First-principles data

formula & symmetry & theory & remark & E_f [eV/atom] & measured \\
\hline
scheelite lithium lutetium fluoride & - & revPBE & - & -3.6 & - \\
C9H6FNO3S & P-1 & r²SCAN+rVV10 & - & -0.2 & - \\
Mo-Fe compound MoFe3 & Pm-3m, no. 221 & RPA@PBEsol & doubtful: it includes the strain energy of another functional's geometry & 0.2 & - \\
beta-dimolybdenum nitride & - & r²SCAN & - & -0.3 & formation enthalpy -0.2829 eV/atom (powder, 298 K, combustion calorimetry) \\